TiRe (space group Pm-3m, #221) by GGA-PBEsol -> D(E) averaged from about 0.4 eV below to about 0.4 eV above EF 0.874 states/eV per atom, shear modulus (VRH average) 88.21 GPa, Young's modulus E in the Hill approximation 236.8 GPa, second-order elastic constant C11 394.5 GPa, second-order elastic constant C12 177.9 GPa, second-order elastic constant C44 76.89 GPa
LiMg2NCl2 (space group P-3m1, #164) by r²SCAN -> cell volume per atom 14.5 Å³ per atom
Li6Cd3As4 (space group Pmm2, #25) by r²SCAN -> calculated E_gap 0.80 eV
YFe4B4 (space group P4_2/n, #86), double counting: fixed, kelvin: 600 by PBEsol+DMFT at 600 K with a fixed double counting -> magnetic-ion contribution to the states at the poorer edge of the DMFT gap (0 if there is no gap or a wide band sets it) 0.0 %
LiAlSi3O8 (space group Pc, #7), element: Li by a learned potential, harmonic, on a structure that the potential relaxed and DFT didn't -> frequency of the softest zone-centre optic mode with a machine-learning interatomic potential (negative when imaginary) 58 cm⁻¹, highest zone-centre mode wavenumber from an ML force field neglecting LO/TO splitting 1194 cm⁻¹, MLIP-predicted frequency of the softest cell-doubling mode (negative for an unstable mode) 46 cm⁻¹, most negative phonon frequency (MLIP, 0 if no imaginary modes) 0 cm⁻¹, maximum phonon frequency (machine-learning potential) 1242 cm⁻¹, average phonon frequency from a machine-learning interatomic potential 533 cm⁻¹
antifluorite lithium selenide, 2 GPa by vdW-DF-cx -> me* 0.37 m_0
hcp La (space group P63/mmc) by r²SCAN -> D(E) averaged from about 0.2 eV below to about 0.2 eV above EF 1.784 states/eV per atom, intraband plasma frequency ωp (isotropic average) 4.933 eV, in-plane Drude plasma frequency 4.633 eV, Drude plasma frequency for light polarized along c 5.484 eV, orientationally averaged ρλ figure of merit 9.327 10⁻¹⁶ Ω m², ab-plane ρ × λ 11.18 10⁻¹⁶ Ω m²
delafossite copper gallium oxide, +2% (0001) biaxial strain by GW (G₀W₀@PBE) -> calculated Eg^dir 2.927 eV [experimental value: CuGaO2 (Pna21): optical gap = 1.47 eV (at an unstated temperature, by diffuse reflectance, on a powder)]
HgGeF6 (space group R-3) by r²SCAN -> ΔHf -2.28 eV/atom
Rb2BaCdF6 (space group P21) by r²SCAN -> cell volume per atom 19.9 Å³ per atom
YInS2 (space group R-3m, #166) by r²SCAN+rVV10, averaged at 300 K -> average effective mass of holes 0.32 m_0
Au2InGa2 (space group P6_3/mmc, #194) by r²SCAN, from the optical spectrum -> Drude plasma frequency 6.59 eV
CsNaAu (space group P-3m1, #164) by r²SCAN+rVV10 -> magnetization M 0.00 μB per atom
AlIn3P4 (space group P-43m, #215) by GGA-PBEsol -> shear modulus (VRH average) 35.18 GPa, Young's modulus E in the Hill approximation 90.69 GPa, highest Γ-point phonon frequency of the simulation cell 393.3 cm⁻¹, mixing energy relative to InP and AlP in the F-43m structure 7.447 meV/atom, Voigt-Reuss-Hill Poisson ratio ν_VRH 0.289, Vickers hardness (empirical model) 5.311 GPa
ZnHfN2 (space group P3m1, #156) by GGA-PBEsol -> magnetization M 0.00 μB per atom
Zn2SSe (space group R3m) by B3LYP -> calculated E_gap 2.99 eV
NaCaAu2 (space group Cmcm, #63) by GGA-PBE -> magnetization M 0.00 μB per atom
RbClO3 (space group R3m) by HSE -> calculated smallest direct band-gap energy Eg,dir 6.88 eV
TiGe2O6 (space group C2, #5) by HSE -> calculated smallest direct band-gap energy Eg,dir 6.18 eV, volumetric mass density 3.38 g/cm^3, E_hull (compound itself excluded from the hull) 28 meV/atom
NaCl-type calcium selenide, 6 GPa by optB88-vdW -> cell volume per atom 23.7 Å³ per atom
AgBiPCl (space group Pmn2_1, #31) by PBE0 (remark: doubtful: the result may have an error that comes from the set-up or the analysis) -> calculated Eg^dir 1.100 eV
Li6Cu2ZnO6 (space group C2/m, #12) by r²SCAN -> maximum on-site magnetic moment 0.64 Bohr magnetons, Js 0.00 T, magnetic energy difference ΔE = E_other − EFM (lowest-energy other order) -3 meV per magnetic atom
Li3Cu5Hf2S8 (space group I-4m2, #119) by GGA-PBE -> calculated E_gap 1.90 eV
W5Pd4Si4 (space group I4/m) by GGA-PBE -> volumetric mass density 12.51 g/cm^3, cohesive energy per atom 5.98 eV/atom, electronic density of states at the Fermi level N(EF) 0.53 per eV per atom